compound, symmetry, functional, result, measured
AgIn3P2Te2, P-4m2, r2SCAN+rVV10, energy spacing of the two uppermost valence bands 0.00 eV, -
Ba2Pd6AuGe, C2/m, r²SCAN, Ba 5d partial density of states at the Fermi level per eV per Ba atom 0.20; Pd 4d partial density of states at the Fermi level per eV per Pd atom 0.18; Au 5d partial density of states at the Fermi level per eV per Au atom 0.065; Ge 4s partial density of states at the Fermi level per eV per Ge atom 0.041; Ge 4p partial density of states at the Fermi level per eV per Ge atom 0.59, -
Ni2In-type BaF2, -, TPSSh, calculated minimum vertical band gap 7.416 eV; optical transition energy (median) 14.33 eV, BaF2 (Fm-3m): smallest direct gap = 11.0 eV (far-UV reflectance)
Cr5Al, Cmmm, r²SCAN, Vzz(Al) 0.47 ×10²¹ V/m²; EFG asymmetry parameter η at the Al site 0.92; magnitude of CQ(Al) 1.68 MHz; highest Al NQR frequency 0.450 MHz, -